{"compound": "wurtzite-derived Mg₂SbN₃", "system": "Sbᵢ", "method": "r2SCAN with HSE06 band edges", "remark": "further charges may be stable", "charge-state transition level (3+/+) referenced to the VBM [eV]": 1.99, "charge-state transition level (3+/+) under the CBM [eV]": 0.71}
{"compound": "TmCuW₂O₈", "space_group": "P2/c, #13", "experiment": "volume = 12.11 Å³/atom (diffraction)", "method": "r²SCAN", "atomic volume [Å^3/atom]": 12}
{"compound": "Cu3Ti2Ru2O12", "space_group": "Pn-3", "method": "r2SCAN+U", "calculated Eg^dir [eV]": 0.47}
{"compound": "Ba₄As₂O (001)/GaF₃ (101̄4)", "method": "r2SCAN+rVV10 with HSE06 band edges", "barrier height for holes going from the film to the substrate [eV]": 7.95, "barrier height for electrons going from the substrate to the film [eV]": 1.32}
{"compound": "BaSr(SeO₄)₂", "space_group": "R3̄, #148", "system": "hole-type charge carriers", "method": "HSE06+SOC", "remark": "The holes are so heavy that they may hop rather than move in bands, which the calculation assumes", "thermoelectric power at room temperature and a carrier density of 1e+18 cm⁻³ [uV/K]": 742, "thermoelectric power at room temperature and a carrier density of 1e+19 cm⁻³ [uV/K]": 544, "thermoelectric power at room temperature and a carrier density of 1e+20 cm⁻³ [uV/K]": 350, "thermoelectric power at room temperature and a carrier density of 1e+21 cm⁻³ [uV/K]": 179}
{"compound": "MnSnF₄(001) slab", "space_group": "P1̄, #2", "system": "terminated by Sn over 2 F", "method": "r2SCAN+U", "perpendicular relaxation of the outermost tin atoms away from the slab's central plane [Å]": -0.23}
{"compound": "PbTa₄O₁₁", "space_group": "R32, #155", "method": "r²SCAN", "band gap pressure coefficient [meV/GPa]": 3.8, "calculated V(dE_g/dV) [eV]": -0.70, "calculated slope of the minimum direct gap vs. ln(V/V0) [eV]": -0.29, "K [GPa]": 183}
{"compound": "Ba₂CaWN₄", "space_group": "Fddd, #70", "system": "T = 300 K", "method": "r²SCAN", "lattice thermal conductivity [W/m-K]": 0.83, "lattice contribution to thermal conductivity in the isotopically pure limit [W/m-K]": 0.83, "lattice contribution to the thermal conductivity with 100 nm grains [W/m-K]": 0.78, "thermal diffusivity due to phonons [mm²/s]": 0.45, "CV [MJ/(m³ K)]": 1.85}
{"compound": "MnCoRuSb", "space_group": "F4̄3m, #216", "method": "r²SCAN", "real part of the dielectric function at 633 nm": 15, "imaginary relative permittivity (2nk) at 633 nm": 14}
{"compound": "LiMnO₄·3H₂O", "space_group": "P6₃mc, #186", "method": "r2SCAN+rVV10 and r2SCAN", "hole Fröhlich parameter αh": 13.0, "averaged LO-phonon energy ELO [meV]": 65}
{"compound": "SrPbCl4", "space_group": "R-3m", "system": "1 + 1 superlattice", "method": "GGA-PBEsol", "atomic volume [Å^3/atom]": 28}
{"compound": "Mg₃Au₂Zn", "space_group": "P4/mmm, #123", "system": "Vac_Au⁰, 24-atom supercell", "method": "GGA-PBEsol", "density of states N(E) averaged over approximately EF ± 0.4 eV [states/eV per atom]": 0.294}
{"compound": "C₄H₈N₂OS", "space_group": "P2₁/c, #14", "method": "r2SCAN+rVV10", "effective mass of electrons [m_0]": 2.90}
{"compound": "CdInCrS₄", "space_group": "Imma, #74", "method": "r²SCAN", "ΔE_hull [meV/atom]": 24, "atomization energy per atom [eV/atom]": 3.57, "theoretical density [g/cm3]": 4.54}
{"compound": "FeSO₃", "space_group": "R3̄, #148", "system": "T = 600 K", "method": "r2SCAN+U", "upper cut-off frequency enclosing 50% of the integrated spectral thermal conductivity κ(ω) [1/cm]": 54, "upper cut-off frequency enclosing 90% of the integrated spectral thermal conductivity κ(ω) [1/cm]": 159}
{"compound": "TlAuSnTe₂", "space_group": "P2/c, #13", "method": "r2SCAN+rVV10", "number of electrons in occupied 6s states per Tl atom": 1.9, "occupied Tl 6s band center relative to the Fermi level [eV]": -5.29, "number of electrons in occupied 6p states per Tl atom": 1.2, "number of electrons in occupied 5d states per Au atom": 9.6, "occupied Au 5d band center relative to the Fermi level [eV]": -4.82, "number of electrons in occupied 5s states per Sn atom": 1.8}
{"compound": "KS₂O₃", "space_group": "Cc, #9", "system": "F_O, site 4a: 0.12 0.06 0.44", "method": "r2SCAN with HSE06 band edges", "0–0 transition energy for hole capture starting from charge state -1 [eV]": 2.58, "structural relaxation energy after a defect of charge -1 captures a hole [eV]": 1.25, "mean phonon energy of the q → q + 1 hole-capture transition with q = -1 [meV]": 41, "Huang–Rhys factor (lower bound) for hole capture in the -1 charge state": 30.4, "crossing-point barrier for nonradiative multiphonon hole capture by the center in charge state -1 [eV]": 0.36, "luminescence band maximum for radiative capture of a hole by the defect with charge -1 [eV]": 1.33}
{"compound": "NbSe₂ (0001) on Bi₂Se₃ (0001)", "method": "r2SCAN+rVV10", "remark": "this method failed a lab check: work of separation", "ideal work of separation [J m⁻²]": 0.284}
{"compound": "Ti₂Co₂Ga", "space_group": "Immm, #71", "method": "r²SCAN", "modulus of rigidity (G) [GPa]": 56.8, "Young's modulus [GPa]": 153, "Poisson's ratio (μ)": 0.35, "theoretical density [g/cm3]": 6.97, "K [GPa]": 171, "AU": 1.5}
{"compound": "BaLa₂PtTe₅", "space_group": "P4/mbm, #127", "method": "r2SCAN+rVV10", "effective mass of electrons [m_0]": 0.44}
{"compound": "RhSbSe", "space_group": "P2₁3, #198", "system": "conduction electrons", "method": "r2SCAN+SOC", "remark": "The undoped crystal's own electrons and holes change the coefficient by 10 μV/K or more up to 10¹⁸ per cm³ at 600 K and up to 10¹⁹ at 900 K, and the second set's often at heavier doping and lower temperature too. Those values, of which some even have their sign reversed, hang on the gap, and on giving electrons and holes the same relaxation time. r2SCAN usually makes a gap too narrow. HSE06 gives these bands a gap of 1.13 eV", "peak τ-scaled power factor σS²/τ at room temperature [×10¹⁰ W/(m K² s)]": 25, "peak τ-scaled power factor σS²/τ at 600 K [×10¹⁰ W/(m K² s)]": 64, "peak τ-scaled power factor σS²/τ at 900 K [×10¹⁰ W/(m K² s)]": 94}
{"compound": "CaPd₃In₅", "space_group": "Cmcm, #63", "method": "r²SCAN", "calcium 3d density of states at the Fermi energy per eV per calcium atom": 0.28, "palladium 4d density of states at the Fermi energy per eV per palladium atom": 0.17, "indium 5s density of states at the Fermi energy per eV per indium atom": 0.059, "indium 5p density of states at the Fermi energy per eV per indium atom": 0.35}
{"compound": "CaYF₅", "space_group": "C2/c, #15", "method": "r²SCAN", "shortest Y–F distance [Å]": 2.24, "shortest Ca–F distance [Å]": 2.37}
{"compound": "Ti₄NiCu", "space_group": "P4/mmm, #123", "method": "r²SCAN", "density of states N(E) averaged over approximately EF ± 0.4 eV [states/eV per atom]": 0.721}
{"compound": "Rb₂NaMnF₆", "space_group": "I4/mmm, #139", "method": "r²SCAN", "modulus of rigidity (G) [GPa]": 27, "Young's modulus [GPa]": 67}
{"compound": "Rh₆Zn₂B", "space_group": "Fm3̄m, #225", "method": "r²SCAN", "CIE L*": 86, "color coordinate a*": 1, "CIE 1976 b* coordinate": 9, "C*": 9}
{"compound": "CaNi₃(P₂O₇)₂", "space_group": "P2₁/c, #14", "method": "r2SCAN+U", "cv at 298 K [J/g·K]": 0.635}
{"compound": "AgMg₂InSe₄", "space_group": "Cm, #8", "method": "AMSET without the carriers' screening of phonons (r2SCAN's bands fitted to HSE06's, with spin-orbit coupling)", "electron mobility at 900 K (AMSET) [cm²/(V s)]": 48, "maximum n-type power factor at 900 K (AMSET) [μW/(cm K²)]": 4.0, "AMSET thermopower at n = 10¹⁹ cm⁻³ and T = 900 K [uV/K]": -227, "peak n-type ZT at 900 K with an assumed lattice thermal conductivity": 0.29, "electron drift mobility along the second-best axis at T = 900 K from AMSET [cm²/(V s)]": 48, "polar optical phonon scattering rate of electrons in the pure crystal at 900 K [per ps]": 171.9}
{"compound": "As₁₆Te₃", "space_group": "R3̄m, #166", "method": "r2SCAN+rVV10", "atomic volume [Å^3/atom]": 23}
{"compound": "AmS₂O₉", "space_group": "P1̄, #2", "method": "r²SCAN", "effective mass of electrons [m_0]": 7.90}
{"compound": "C₁₀H₁₅NO", "space_group": "P2₁, #4", "method": "r2SCAN+rVV10", "modulus of rigidity (G) [GPa]": 6.3, "Young's modulus [GPa]": 16.2, "Poisson's ratio (μ)": 0.29, "theoretical density [g/cm3]": 1.28, "K [GPa]": 11.4, "AU": 3.6}
{"compound": "Na6MnO4", "space_group": "P63mc", "method": "r2SCAN+U and HSE06", "maximum longitudinal piezoelectric stress coefficient [C/m2]": 0.32, "longitudinal d_max [pC/N]": 4.0, "max. shear d coefficient [pC/N]": 5.8, "abs(dh) [pC/N]": 0.4, "longitudinal piezoelectric g constant maximised over direction [mV m/N]": 55.4, "maximum thickness-mode electromechanical coupling coefficient k_t² [%]": 1.3}